Calculated properties

MgZn2O3 (P3m1, No. 156), +1.5% biaxial strain parallel to (10-10) by PBEsol -> E_strained − E_unstrained 2.827 meV/atom, average in-plane stress (tensile positive) 2.701 GPa
ZrH3(BH4) (P6_3mc, No. 186) by r2SCAN+D4 -> theoretical band gap 0.7 eV
NiAs-type NiS by PBEsol -> lattice constant a 3.406 Å, length of lattice vector c 5.074 Å, theoretical density 5.914 g/cm3, ⟨dNN⟩ 2.340 Å, minimum first-shell distance around Ni 2.340 Å, d_max from Ni to its first coordination shell 2.537 Å [lab value: a = 3.43 Å (NiAs type, basal-plane metal-metal distance), density 5.5 g/cm³ (NiAs type)]
elpasolite Cs2AgSbCl6 by HSE06 -> magnetic moment 0.0 Bohr magnetons per atom
BaVN2I (C2221) by r2SCAN+rVV10 -> rigidity modulus 25 GPa, Young modulus 62 GPa
Ba2Fe2O5 (C2, No. 5) by HSE06 -> theoretical band gap 4.1 eV
CsInI2 (Amm2, No. 38) by r2SCAN with spin-orbit coupling -> valence-band-edge spin splitting calculated with r²SCAN 138 meV, CBM spin splitting (r2SCAN) 2 meV, r²SCAN conduction-band-edge Rashba constant 0.11 eV Å, uniaxial spin fraction at the CB edge (r2SCAN) 93 %, overall weight of one spin axis in the CB-edge spin texture with the r2SCAN meta-GGA 93 %
AuI (P42/ncm) by r2SCAN+rVV10 -> energy of exfoliation 16.9 meV/Å², exfoliation energy per unit area without the van der Waals term 4.0 meV/Å²
WMoSb2Cl2 (P-6m2) by rev-vdW-DF2 -> E_f 0.0 eV per atom
phosphorus-doped ZnTe with a dopant concentration of 10^19.6 cm⁻³, annealed at 400 °C after growth at 1000 °C, an anion share of 0.2 and a hydrogen partial pressure of 10^0 bar by VASP (PBEsol with hybrid band edges) -> log10 of the hole concentration in cm⁻³ 19.55, log10 of the compensating charge concentration in cm⁻³ 18.66, decimal logarithm of the solubility in atoms per cubic centimetre 19.41, supersaturation of the dopant 0.0946 eV
Cu2O, doped with 10^15 cm⁻³ N, grown at 600 °C with anion share 0 by our DFT code (r2SCAN) -> log10 of the hole concentration in cm⁻³ 19.14, log10 of the compensating charge concentration in cm⁻³ 13.69, supersaturation of the dopant -0.0526 eV
MoP (P-6m2, No. 187) by PBEsol -> basal-plane ρλ 12.48 10⁻¹⁶ Ω m², (ρλ)_c 8.977 10⁻¹⁶ Ω m²
InTeCl (Pnnm, No. 58) by r2SCAN+rVV10 -> volume 32 Å³ per atom
GaBP2 (P3m1, No. 156), -1% biaxial strain parallel to (0001) by SevenNet-l3i5 (machine-learned potential) -> E_strained − E_unstrained 1.690 meV/atom, average in-plane stress (tensile positive) -1.735 GPa
huntite-type DyAl3(BO3)4 by PBE (remark: 4f moments left out) -> magnetic moment 0.0 Bohr magnetons per atom
Li2MnBr4 (I-4, No. 82) by r2SCAN+U -> electron band mass 0.41 mₑ
WMoSe4 (Pmmn), Bi substituting for Se (next to 2 Mo and 1 W), 6.25% Bi by r2SCAN+rVV10 -> theoretical largest eigenvalue gap in the neighborhood of the Fermi level 0.727 eV, theoretical HOMO-LUMO gap 0.000 eV [lab value: Mo0.5W0.5Se2 (monolayer, P63/mmc): optical gap 1.65 eV (monolayer, 12 K, photoluminescence)]
GaAl2BN4 (I-42m, No. 121) by PET-MAD-S 1.6+D3(BJ) (machine-learned potential) -> volume 9 Å³ per atom
SrVSbO6 (P312) by r2SCAN -> formation energy with respect to competing phases 82 meV/atom
w-BN (P6_3mc, No. 186), +1% biaxial strain parallel to (10-10) by PET-OMat-S (machine-learned potential) -> wavenumber of the lowest-lying optical phonon at the Brillouin zone centre (negative if imaginary) 454.1 1/cm, direction-averaged lattice contribution to the thermal conductivity at room temperature 555.8 W/mK, basal-plane (⊥ c) lattice thermal conductivity at room temperature 578.9 W/mK, c-axis κ_lat at room temperature 509.6 W/mK, average lattice thermal conductivity of the isotopically pure crystal at room temperature 1045 W/mK [lab value: unstrained BN (cubic, F-43m): thermal conductivity 6 W/(cm K) (300 K); unstrained BN (hexagonal, P63/mmc): thermal conductivity 1.7 W/(m K) (polycrystal, along c, 298 K, pyrolytic BN, textured); unstrained BN (phase not stated): thermal conductivity 390 W/(m K) (in the basal plane, 300 K, pyrolytic, parallel to layers, 95.6% dense)]
RhNiTi2 (P4/mmm, No. 123) by MACE-MPA-0 (machine-learned potential) -> compression modulus 153 GPa
GeP2 (P-42_1m, No. 113) by r2SCAN+rVV10, averaged at 300 K -> average effective mass of holes 0.40 mₑ
ZrHg3 (Pm-3m, No. 221) by PBE -> volume 22 Å³ per atom [lab value: volume 20.79 Å³/atom (diffraction)]
Mg2Si (Fm-3m) by PBEsol+SOC (remark: doubtful: the gap is so narrow that the bands may be crossed or inverted) -> theoretical smallest valence-to-conduction band gap at the same k-point 1.868 eV [lab value: smallest direct gap 2.17 eV]
Cu2SbSe4 (I-42m) by PBEsol -> volume 23 Å³ per atom
NaTlSe (P4/nmm, No. 129) by r2SCAN -> optical permittivity ε_opt 7.41, lowest zone-centre optical mode frequency 38 1/cm, top of the phonon spectrum at Γ with the LO–TO correction applied 209 1/cm, average frequency of the IR-active modes 49 1/cm
K2Na6Ni3Ga4 (P-3m1, No. 164) by r2SCAN+rVV10 -> flat-surface absorptance averaged over the solar spectrum 27 %, quasi-static Q_LSPR (−ε1/ε2) at 555 nm 1.43, reflectivity at 555 nm 65 %, luminous transmittance in daylight (10 nm film) 68 %, polarization contrast in reflectance at 555 nm 12 points, ωp,mid/ωp,max (principal values) 1
(Zn, Ag) co-doped CuGaS2–45% CuGaSe2 (10^20.7 cm⁻³ Zn, 10^20.7 cm⁻³ Ag) after growth at 950 °C with copper share 1 and anion share 1 by VASP (PBEsol with hybrid band edges) -> log10 of the hole concentration in cm⁻³ 18.21, supersaturation of the dopant -0.197 eV
Ca3Cd2 (P4/mbm, No. 127) by PBE -> theoretical density 3.56 g/cm3, formation energy with respect to competing phases 8 meV/atom, cohesive energy (E_coh) 1.73 eV per atom, DOS at EF 0.84 per eV per atom
Ca3PCl3 (Pm-3m), +1.5% biaxial strain in the (001) plane by PBEsol -> wavenumber of the lowest-lying optical phonon at the Brillouin zone centre (negative if imaginary) 70.59 1/cm, direction-averaged lattice contribution to the thermal conductivity at room temperature 3.612 W/mK, basal-plane (⊥ c) lattice thermal conductivity at room temperature 3.348 W/mK, c-axis κ_lat at room temperature 4.139 W/mK, average lattice thermal conductivity of the isotopically pure crystal at room temperature 3.658 W/mK
Li2FeInO4 (Pm) by r2SCAN -> theoretical direct band gap 2.58 eV
BaMg2Sb2 (P-3m1, No. 164) by PBEsol -> directionally averaged hole effective mass (harmonic mean) 0.224 mₑ, polycrystalline shear modulus in the Voigt-Reuss-Hill approximation 25.78 GPa, Hill Young's modulus EH 63.54 GPa, elastic tensor component C11 75.04 GPa, elastic tensor component C12 23.34 GPa